Computed values

When intermetallic Ba2CuZn6Ga [R-3m, rhombohedral] is calculated with r²SCAN, the resistivity–mean free path product along the worst axis is 22.9 ×10⁻¹⁶ Ω m².
We ran r2SCAN+rVV10 on the gallium bismuth arsenide Ga2BiAs [R3m, rhombohedral] and found that its enthalpy of formation is -0.14 eV per atom.
We ran r2SCAN+SOC on the lithium magnesium hafnium selenide Li2MgHfSe4 [P2/m, monoclinic] and found that its energy separation between the VBM and the split-off band is 0.44 eV, its spin-splitting energy ΔE (VB) is 0.00 meV, its linear-in-k valence-band spin-splitting parameter is 0.00 eV Å, its conduction-band spin splitting is 0.00 meV and its spin-splitting strength α in the conduction band is 0.00 eV Å.
We ran r2SCAN+rVV10 on a ZrNi3(10-11) (P6_3/mmc)/B6As(01-12) (R-3m) stack (remark: this method failed a lab check: work of separation) and found that its separation work is 4.14 J/m2.
When intermetallic LaPdIn4 [Cmcm, orthorhombic] is calculated with r²SCAN, the enthalpy of formation is -0.64 eV per atom.
We ran dielectric-dependent PBE0 on amorphous Mg0.6B0.4O1.2 on 4H-SiC (remark: a learned potential made the glass) and found that its computed energy gap of the insulator is 7.502 eV.
When the copper nickel sulfide Cu3NiS4 [I-42m, tetragonal] is calculated with r²SCAN, the lightness (L*) is 83, the CIE a* is 1, the colour coordinate b* is 47 and the chroma in the CIE L*a*b* colour space is 47.
We ran r²SCAN on the potassium gold carbide KAuC2 [P4_2/mmc, tetragonal] ((001) in-plane biaxial strain of -1.2%) and found that its lowest zone-centre optic mode frequency (negative when imaginary) is 25.34 cm-1, its ε∞ (isotropic average) is 4.088, its n∞ (orientational average) is 2.022 and its birefringence (ne − no) is -0.416.
We ran r2SCAN+rVV10 on Sc4SnBiTe2 [P2/m] and found that its lightness (L*) is 70, its CIE a* is 1, its colour coordinate b* is 3 and its chroma in the CIE L*a*b* colour space is 3.
We ran r²SCAN on the cobalt nickel antimonide CoNiSb6 [C2/m, monoclinic] and found that its electronic DOS at the Fermi energy is 0.40 per eV per atom.
When P63mc GaN(11-20) on R-3c Al6Ge5(10-11) is calculated with r2SCAN+rVV10 with HSE06 band edges, the Ev(film) - Ev(substrate) is -1.86 eV and the Ec(film) - Ec(substrate) is 0.54 eV.
When Th2Cu3 [Cmcm] is calculated with r²SCAN, the enthalpy of formation is -0.15 eV per atom.
We ran r2SCAN+rVV10 with HSE06 band edges on In on Cd's site in Mg2Cd2Te3Se [C2] (remark: further charges may be stable) and found that its unpaired electron count at charge +1 is 0.00 and its unpaired electron count at charge 0 is 1.
When the bismuth copper neptunium oxide BiCuNpO6 [P-31c, trigonal] is calculated with r²SCAN, the basal-plane hole effective mass is 1.7 m_e and the mh* along c is 1.1 m_e.
When the yttrium platinum selenide Y7Pt2Se2 [Imm2, orthorhombic] is calculated with r²SCAN, the enthalpy of formation is -1.27 eV per atom.
We ran r²SCAN on the tantalum boride TaB [Cmcm, orthorhombic] ([100]–[010] shear strain: +3%) and found that its lowest zone-centre optic mode frequency (negative when imaginary) is 169.0 cm-1.
When simple cubic BiBaO3 is calculated with r2SCAN+rVV10, the volume per atom is 16.5 A^3/atom. Experiment gives BiBaO3 (C2/m) a volume of 16.51 Å³/atom (diffraction).
We ran HSE06 on MoSi2N4 [R3m, rhombohedral] and found that its computed band gap is 2.27 eV. In experiments on MoSi2N4 (P-6m2), the band gap is 1.94 eV (film, 2D layer grown by CVD).
We ran r²SCAN on Sc3NiAl2 [P4/mmm] and found that its real part ε1 of the complex permittivity for 633 nm light is 2.4 and its imaginary part of the relative permittivity at 633 nm is 20.
We ran r²SCAN on intermetallic MgPd5Pt6 [Immm, orthorhombic] and found that its unscreened free-carrier plasma energy ħω_p is 4.59 eV, its minimum unscreened ħω_p over polarizations is 4.19 eV, its plasmonic figure of merit −ε′/ε″ at 633 nm is 0.94, its total solar absorptance of an opaque surface is 24 %, its luminous transmittance of a 10 nm thick film is 20 % and its hyperbolic bandwidth is 0.00 eV.
When Fe2C7O7S2 [Pnma, orthorhombic] is calculated with r2SCAN+rVV10, the crystallographic density Dx is 2.22 g/cm3, the energy above the convex hull of competing phases is 309 meV per atom and the cohesive energy per atom is 5.66 eV per atom.
We ran r2SCAN+rVV10 on CuAgAs2Se4 [Fmm2, orthorhombic] and found that its hyperbolic bandwidth is 0.00 eV and its average interband dielectric loss factor ε″ over the 800–2500 nm band is 59.
We ran r2SCAN+rVV10 on Rb2NaTmCl6 [Fm-3m] (remark: has imaginary modes) and found that its minimum phonon frequency (negative if imaginary) is -47 cm-1, its frequency of the highest phonon mode is 322 cm-1 and its highest zone-centre LO frequency is 313 cm-1.
When CaCrTiP3O12 [R3c, rhombohedral] is calculated with r2SCAN+U, the electron eff. mass (ab plane) is 19 m_e and the electron effective mass along c is 15 m_e.